Calculated properties

Q: What does r2SCAN meta-GGA give for ScMgIr in No. 189?
A: The free-carrier plasma energy without interband screening is 3.43 eV, the minimum Drude plasma frequency over polarization directions is 3.36 eV, the lowest plasmon energy ħω_pl is 10.26 eV, the −Re(ε)/Im(ε) at a wavelength of 633 nm is 0.12, the solar absorptance at zero transmittance is 40 % and the fraction of daylight transmitted by a 10-nm-thick film is 22 %.

Task: estimate the r2SCAN meta-GGA result for Sr2Cu2CoO2Se2 in No. 139.
Answer: average self-force constant of Sr 103 N/m, average self-force constant of Cu 35 N/m, average self-force constant of Co 147 N/m, average self-force constant of O 128 N/m and average self-force constant of Se 100 N/m

Q: What does rVV10 give for Cl substituting for Te in skippenite (Bi2Se2Te) in R-3m (14.3% Cl)?
A: The calculated widest band gap in the vicinity of the Fermi level is 0.393 eV and the calculated E_gap (HOMO-LUMO) is 0.000 eV.
In experiments on undoped Bi2Se2Te (alloy, R-3m), the band gap is 0.25 eV (ARPES at 10-80 K).

Task: estimate the r2SCAN meta-GGA result for a (101) slab of tetragonal strontium zirconate (terminated by a half layer of SrO, with O beneath).
Answer: surface energy 1.6 J m-2